First-principles data

Task: estimate the r2SCAN meta-GGA result for SrAgAl2 (Cmcm, No. 63).
Answer: CIE 1976 lightness 76, a* -3, b* -2 and C* value in CIELAB color space 3

Q: What does r2SCAN meta-GGA give for La4CuO7 (C2/m, No. 12)?
A: The La rms displacement from equilibrium along a, ⟨u_a²⟩^(1/2), at 298 K is 0.069 Å, the rms displacement of La along the b axis at 298 K is 0.071 Å, the root-mean-square displacement of lanthanum along the c axis at 298 K is 0.073 Å, the Cu rms displacement from equilibrium along a, ⟨u_a²⟩^(1/2), at 298 K is 0.068 Å, the rms displacement of Cu along the b axis at 298 K is 0.069 Å and the root-mean-square displacement of copper along the c axis at 298 K is 0.075 Å.

Task: estimate the HSE06 hybrid DFT result for HfNF (P21/c, No. 14).
Answer: calculated E_g 3.67 eV

Q: What does r2SCAN+rVV10 give for CrMoTe4 (P1, No. 1) (remark: metallic, and in good metals electrons carry most of the heat)?
A: The K/G is 1.92, the speed of longitudinal sound waves is 2.81 km s⁻¹, the S-wave velocity V_S is 1.56 km s⁻¹, the average speed of sound is 1.74 km s⁻¹, the Θ_D is 174 K and the κ_min is 0.38 W/m-K.

Task: estimate the r2SCAN shifted to the HSE06 gap result for antiferrodistortive SrTiO3.
Answer: direct optical absorption onset E_onset at 1 μm⁻¹ 3.72 eV, calculated energy difference ΔE (absorption onset minus band gap) 0.34 eV, direct optical absorption onset E_onset at 10 μm⁻¹ 4.04 eV, α at 589 nm (direct transitions only) 0.00 per μm and ideal solar cell efficiency for a 0.5 μm thick absorber with direct absorption only 0.6 %

Task: estimate the BLYP result for TiTaNiCu2 (P4/nmm, No. 129) (-2.4% biaxial strain in the (110) plane).
Answer: cell volume per atom 14.0 Å^3/atom

Task: estimate the N12-SX result for IrSbTe(001) (P213, No. 198) (6.4 Å film).
Answer: calculated E_g 0.78 eV

Q: What does HSE06 hybrid DFT give for TaIrSi (F-43m, No. 216) (-2.25% biaxial strain in the (001) plane)?
A: The calculated minimum direct band gap is 1.661 eV.

Q: What does HSE06 hybrid DFT give for SrMn2(PO4)2 (P-1, No. 2)?
A: The calculated E_g is 5.00 eV.

Task: estimate the r2SCAN meta-GGA result for orthorhombic LiMgN.
Answer: B_0 104 GPa

Task: estimate the MACE-MPA-0 (machine-learned potential) result for Ce2CuRuSi2 (P-4m2, No. 115).
Answer: B_0 66 GPa

Q: What does r2SCAN+rVV10 give for InSiTe3 (P-31m, No. 162)?
A: The average volume of indium atoms by Bader partitioning is 20.1 Å3, the average volume of silicon atoms by Bader partitioning is 16.1 Å3 and the average volume of tellurium atoms by Bader partitioning is 40.1 Å3.

Q: What does r2SCAN meta-GGA give for Zr6NiC4 (Cmcm, No. 63)?
A: The formation enthalpy is -0.86 eV atom⁻¹.

Task: estimate the HSE06 hybrid DFT result for CaWO4 (I41/a, No. 88) (at 3 GPa).
Answer: cell volume per atom 12.7 Å^3/atom
Measurements on CaWO4 (I41/a) at ambient pressure find a volume of 13.03 Å³/atom (diffraction).

Task: estimate the r2SCAN+D3(BJ) result for HfO3 (Cmcm, No. 63) (+0.5% biaxial strain in the (010) plane).
Answer: cell volume per atom 11.6 Å^3/atom

Task: estimate the DFT (PBEsol) result for ordered BeS0.5Te0.5 (I-42d, No. 122) (+2.4% biaxial strain in the (001) plane).
Answer: frequency of the lowest Γ-point optical mode (negative values denote imaginary frequencies) 119.9 cm⁻¹, average high-frequency dielectric constant 6.762, orientationally averaged refractive index in the long-wavelength limit 2.600 and extraordinary minus ordinary refractive index -0.032